Q: What does r2SCAN with HSE06 band edges give for interstitial F in monoclinic Ga2O3?
A: The ZPL energy for electron capture by the 0 charge state is 2.66 eV and the emission FWHM at 300 K for electron capture in charge state 0 is 0.83 eV.

Task: estimate the DFT (r2SCAN) result for B1 Li1 O2 [Pna2_1, orthorhombic] (temperature: 300).
Answer: highest principal lattice thermal conductivity (LTC) at 300 K from an r2SCAN phonon BTE calculation 39.48 W/mK, isotropic average of the lattice thermal conductivity tensor at 300 K without isotopic disorder (phonon Boltzmann equation, r2SCAN meta-GGA) 38.29 W/mK, 4ph scattering rate Γ_4ph normalised by the total rate for heat-carrying modes at 300 K (BTE with r2SCAN force constants) 4.0 %, phonon mean free path at which the normalized cumulative κ_L reaches 0.5 (BTE with r2SCAN, T = 300 K) 104.6 nm, aa component of the lattice thermal conductivity tensor at 300 K (BTE with r2SCAN force constants) 33.44 W/mK and κ_L along b at 300 K (r2SCAN, phonon BTE) 39.48 W/mK

Task: estimate the hybrid DFT (HSE06) result for Mo6 Ta2 W1 [C2/m, monoclinic] (-1% strain applied along the [001] axis).
Answer: theoretical energy gap 0.00 eV

Q: What does hybrid DFT (HSE06) give for Cd6 Cs6 Te11 [P1, triclinic]?
A: The theoretical minimum direct band gap is 1.02 eV and the theoretical E_g^SOC is 1.00 eV.

Q: What does r2SCAN+rVV10 give for S3 Sb1 V1 [Pnma, orthorhombic]?
A: The m(V) is 1.69 μ_B.

Task: estimate the r2SCAN+U result for Ag3 Cr1 F7 [Cm, monoclinic].
Answer: theoretical band gap E_g of the nonmetallic spin channel 2.69 eV

Task: estimate the r2SCAN+rVV10 with HSE06 band edges result for the BeSiN2(010)/InSb(110) heterojunction.
Answer: valence-band edge of BeSiN2 above that of InSb -2.39 eV and conduction-band edge of BeSiN2 above that of InSb 4.02 eV

Task: estimate the hybrid DFT (HSE06) result for In on Sr's site in SrIn2S4 [Fddd] (site 16f at 0.12 0.37 0.12).
Answer: (+1/0) level relative to the valence band maximum 1.45 eV, donor ionization energy (+1/0) 1.77 eV, acceptor ionization energy (0/-1) 1.71 eV and (0/-1) level's depth below the conduction band minimum 1.50 eV

Q: What does DFT (r2SCAN) give for ZnSnGePAs [P1]?
A: The lattice parameter a is 3.950 Å, the b is 4.811 Å, the c is 6.256 Å, the mass density is 5.484 g/cm^3, the average nearest-neighbor distance ⟨d_NN⟩ is 2.453 Å and the distance from tin to the closest atom in its first coordination shell is 2.581 Å.

Q: What does DFT (r2SCAN) give for Ba2 In4 Ni1 Pd1 [Amm2, orthorhombic]?
A: The average net Bader charge per Ba atom is 1.21 e, the average net Bader charge per Ni atom is -0.65 e, the average net Bader charge per Pd atom is -0.97 e and the average net Bader charge per In atom is -0.20 e.

Task: estimate the DFT (r2SCAN) result for Pd9PtSb2 [P4/mmm].
Answer: V_zz(Sb) -3.55 ×10²¹ V/m², asymmetry parameter of the electric field gradient at Sb 0.00, size of the Sb NMR quadrupolar coupling C_Q 46.6 MHz and highest nuclear quadrupole resonance frequency of antimony 14.0 MHz

Task: estimate the DFT (r2SCAN) result for thortveitite (Sc2Si2O7) [C2/m] (+1.2% biaxial strain in the (001) plane).
Answer: volume 11.6 A^3/atom
As measured, unstrained Sc2Si2O7 (C2/m) has a volume of 11.47 Å³/atom (diffraction).

Task: estimate the DFT (r2SCAN) result for Sc2MgPd4Ga [P4/mmm].
Answer: n(Ga 4p) per atom summed over filled states 2.5 and occupied Ga 4p band centre relative to E_F -3.10 eV

Task: estimate the DFT (r2SCAN) result for Co2 Ni4 Zn1 [C2/m, monoclinic].
Answer: plasma energy ħω_p 5.71 eV, Fermi velocity v_F (rms) 4.07 ×10⁵ m/s, resistivity–mean free path product (ρλ) 9.00 ×10⁻¹⁶ Ω m², smallest intraband plasma frequency 5.54 eV, ħω_p (max) 5.96 eV and ρ × λ (best axis) 7.83 ×10⁻¹⁶ Ω m²

Task: estimate the hybrid DFT (HSE06) result for Fe1 Ga2 Mn1 Ni4 [P4/mmm, tetragonal] (+1% strain applied along the [001] axis) (remark: doubtful: it relaxed to a cell whose proportions differ from the given one's by over 8%).
Answer: electronic DOS in a window of about ±0.2 eV centered on the Fermi energy 0.211 states/eV per atom, degree of spin polarisation around E_F 15.01 %, maximum local spin moment 4.101 μ_B, strain-induced change in total energy 0.488 meV atom⁻¹ and applied uniaxial stress (σ > 0 for tension) 0.951 GPa

Task: estimate the r2SCAN+U result for H2 Mn1 O6 Pu1 [Cm, monoclinic].
Answer: NN O–H separation 1.01 Å, NN Pu–O separation 1.79 Å and NN Mn–O separation 1.87 Å

Task: estimate the r2SCAN+rVV10 result for Ba2Y2AsP [Imma].
Answer: ΔE_f -1.03 eV per atom

Q: What does DFT (r2SCAN) give for As26 Ga27 N1 (10-1) [P1, triclinic] (Ga-terminated, with Ga8As9 beneath, from the bulk band edges)?
A: The surface electron affinity is 4.42 eV.

Q: What does r2SCAN+rVV10 give for a-Ti0.59Al0.18Zr0.18Si0.05O1.91 (remark: a learned potential made the glass)?
A: The ρ is 3.98 g/cm^3.

Task: estimate the DFT (r2SCAN) result for MgGa2 [P6/mmm].
Answer: net spin moment 0.00 μB/atom

Q: What does r2SCAN+rVV10 give for CdPSe3/WSTe bilayer?
A: The interlayer binding energy is 15.2 meV/Å^2, the interface spacing is 3.76 Å and the interface dipole is 0.0290 eV.

Task: estimate the DFT (r2SCAN) result for CaH2P2O7 [C2/c].
Answer: u_rms(Ca) along a at 298 K 0.093 Å, rms vibrational amplitude of Ca in the b direction at 298 K 0.090 Å, √⟨u_c²⟩ of Ca at 298 K 0.099 Å, u_rms(H) along a at 298 K 0.164 Å, rms vibrational amplitude of H in the b direction at 298 K 0.139 Å and √⟨u_c²⟩ of H at 298 K 0.166 Å

Task: estimate the DFT (r2SCAN) result for PdCuZn [I4mm].
Answer: size of the Cu NMR quadrupolar coupling C_Q 4.68 MHz, highest nuclear quadrupole resonance frequency of copper 2.34 MHz, V_zz(Zn) -0.64 ×10²¹ V/m², asymmetry parameter of the electric field gradient at Zn 0.00, size of the Zn NMR quadrupolar coupling C_Q 1.87 MHz and highest nuclear quadrupole resonance frequency of zinc 0.562 MHz

Q: What does DFT (r2SCAN) give for BaZnOSe [P3m1]?
A: The V_zz(Se) is -14.6 ×10²¹ V/m² and the asymmetry parameter of the electric field gradient at Se is 0.00.

Task: estimate the DFT (r2SCAN) result for ordered Mg2.5Zn2.5Rh [C2/m, monoclinic].
Answer: L* 84, colour parameter a* -3, CIELAB yellow-blue coordinate b* 6 and C* (CIELAB color) 6

Task: estimate the r2SCAN+U result for Ag1 Ni1 O4 [P-1, triclinic].
Answer: elastic stiffness constant C45 3.7 GPa, elastic stiffness constant C46 -6.5 GPa and elastic stiffness constant C56 -7.6 GPa

Q: What does r2SCAN with HSE06 band edges give for substitutional La on the Sr site in Ca1 Hf4 O12 Sr3 [Pm, monoclinic] (Wyckoff position 1a (0.48, 0, 0.51)) (remark: further charges may be stable)?
A: The no. of unpaired e⁻ (charge +1) is 0.00 and the no. of unpaired e⁻ (charge 0) is 1.

Task: estimate the DFT (r2SCAN) result for Al2 Sc1 Ti1 [P4/mmm, tetragonal].
Answer: n(Sc 3d) per atom summed over filled states 2.0, occupied Sc 3d band centre relative to E_F -1.72 eV, n(Ti 3d) per atom summed over filled states 2.9, occupied Ti 3d band centre relative to E_F -1.45 eV, n(Al 3p) per atom summed over filled states 2.4 and occupied Al 3p band centre relative to E_F -2.73 eV

Q: What does DFT (r2SCAN) give for MgCd4O5 [I-4] (remark: signs depend on the cell's orientation)?
A: The d14 coefficient is 19.8 pC/N, the d15 coefficient is 14.6 pC/N, the d31 coefficient is 7.3 pC/N and the d36 coefficient is 18.3 pC/N.

Q: What does r2SCAN+U give for Sr2NiWO6 [I4/m]?
A: The energy separation to the next valence band of the same spin is 0.13 eV.

Q: What does DFT (r2SCAN) give for Ag2 Ca4 N1 [I4_1/amd, tetragonal]?
A: The ΔE_f is -0.51 eV per atom.

Q: What does r2SCAN+rVV10 give for Cl3 Cr3 I4 Se1 [P3m1, trigonal]?
A: The theoretical energy gap is 1.09 eV.